Computed values

[PBE, from the Fermi surface] YIrAl (space group Pnma): mean plasma energy ħω_p = 3.35 eV
[r2SCAN+rVV10] CsNbMo2S6 (space group P-6): net spin moment = 0.00 μB per atom
[r2SCAN+rVV10] LiCuAs (space group P4/nmm): net spin moment = 0.00 μB per atom
[r²SCAN] Hg2MnPt3Se6 (space group P-3m1): crystallographic density D_x = 9.80 g/cm³, decomposition energy ΔE_d (compound minus competing phases) = 10 meV atom⁻¹, cohesive energy = 3.52 eV atom⁻¹, electronic density of states at the Fermi level N(E_F) = 0.24 per eV per atom
[PBE+U] NaCaVF6 (space group P-31c): unit-cell edge length a = 5.538 Å, c lattice constant = 9.642 Å
[HSEsol] TlBaPO4 (space group P-3m1): calculated band gap = 4.96 eV
[LDA] Sb8Se5S7 (space group Pm) (remark: doubtful: it includes the strain energy of another functional's geometry): mixing enthalpy with respect to Pnma Sb2Se3 and Pnma Sb2S3 = 3.520 meV atom⁻¹
[r2SCAN+U] MnO (manganese(II) oxide) (space group P321): atomic volume = 13.2 Å^3/atom [expt.: MnO (Fm-3m): volume = 10.97 Å³/atom (diffraction)]
[PBEsol] TiSiC2 (space group R3m): reciprocal of the direction-averaged inverse hole effective mass = 1.373 m_e
[Stillinger-Weber (force field)] CdZnS2 (space group P-4m2), -2.4% biaxial strain in the (001) plane: lowest optical-branch frequency at the BZ center (negative for an imaginary mode) = 134.9 cm-1
[phonons alone in PBEsol, at 300 K] Ni2TiAl (space group Fm-3m): electron mean free path at room temperature = 2.5 nm
[r²SCAN] RhAl3 (space group Pm-3m) (remark: without LO-TO splitting): highest phonon wavenumber at q = 0 (without LO–TO splitting) = 379 cm-1
[r²SCAN] MgC2 (magnesium acetylide) (space group P42/mnm): crystallographic density D_x = 2.10 g/cm³, decomposition energy ΔE_d (compound minus competing phases) = 310 meV atom⁻¹, cohesive energy = 5.34 eV atom⁻¹ [expt.: density = 2.1 g/cm³ (tetragonal)]
[HSE06] ThHgSbP (space group P3m1): atomic volume = 29.9 Å^3/atom
[PBE] LaMgIrSi2 (space group I4/mmm): net spin moment = 0.00 μB per atom
[PBEsol] TaBeB (space group P-6m2): formation energy from the elements = -0.71 eV atom⁻¹
[PBE] Sr2CuO3 (distrontium cuprate) (space group Immm), (001) surface, 19.0 Å thick film: average nearest-neighbor distance = 2.151 Å, film thickness t from the outermost nuclear positions = 16.57 Å, minimum distance between any two atoms = 1.945 Å
[r²SCAN] Ca3Pd (space group Pnma): crystallographic density D_x = 2.99 g/cm³, decomposition energy ΔE_d (compound minus competing phases) = 0 meV atom⁻¹, cohesive energy = 3.01 eV atom⁻¹, electronic density of states at the Fermi level N(E_F) = 0.59 per eV per atom
[PBEsol] WBeB (space group I41md): atomic volume = 9.2 Å^3/atom
[PBEsol] NaCoCl3 (space group Cmcm): largest on-site spin moment = 2.465 μB
[PBEsol] Nb6InSn (space group Pm-3) (remark: doubtful: the cell and its end members may not have kept one structure): mixing enthalpy with respect to Pm-3n Nb3Sn and Pm-3n Nb3In = 0.573 meV atom⁻¹
[r2SCAN+rVV10] B2S3 (boron sulfide) (space group P21/c): calculated Kane energy at the minimum direct band gap = 0.00 eV
[r2SCAN+U] TiCl2F (space group P42/mmc): crystallographic density D_x = 2.64 g/cm³, decomposition energy ΔE_d (compound minus competing phases) = 31 meV atom⁻¹
[vdW-DF-C09] CdSe (cadmium selenide) (space group Fm-3m): average Fermi velocity = 4.247 10⁵ m/s, energy relative to wurtzite = 8.58 meV atom⁻¹
[PBEsol+DMFT at 600 K] T-La2CuO4 (space group I4/mmm), double counting: following, kelvin: 600: DMFT magnetic-ion character of the band-edge states (lesser of the two edge values, 0 if there is no gap or a broad band defines it) = 60 %
[PET-OMat-S+D3(BJ) (machine-learned potential)] Bi2Se2Te, 2D form, parallel-stacked bilayer, Se on top of Te: interlayer binding energy of the bilayer = 0.340 J m-2
[r2SCAN+rVV10] Na2SnBi (space group P4/mmm): minimum principal-axis plasma energy ħω_p,min = 1.89 eV, fraction of incident solar radiation absorbed by a flat surface = 22 %, localised surface plasmon Q factor (−ε_1/ε_2) for 633 nm light = 7.90, optical reflectivity at a wavelength of 633 nm = 69 %, 633 nm reflectivity contrast between light polarizations = 82 points
[PBE] LaSc3O6 (space group P63/m): net spin moment = 0.00 μB per atom
[PBEsol] K2PtBr4 (space group P4/mmm), +2% biaxial strain in the (001) plane: strain-induced change in total energy = 2.058 meV atom⁻¹, average in-plane stress (σ_xx + σ_yy)/2 (tensile > 0) = 0.506 GPa
[HSE06] BiCdO2Br (space group I4mm): calculated band gap = 2.62 eV [expt.: BiCdO2Br (alloy, I4/mmm): band gap = 2.76 eV (nanostructure, diffuse reflectance)]
[r2SCAN+rVV10] KCrSnS4 (space group Pm): vertical energy spacing from the valence band edge to the next band below = 0.18 eV, minimum interband spacing to the next-higher band over near-edge electron states = 0.95 eV, closest approach in energy of the top valence band to the next lower band around the VBM = 0.07 eV
[HSE06] CsBi2CuS4 (space group P-3m1): calculated direct gap E_g^dir = 2.56 eV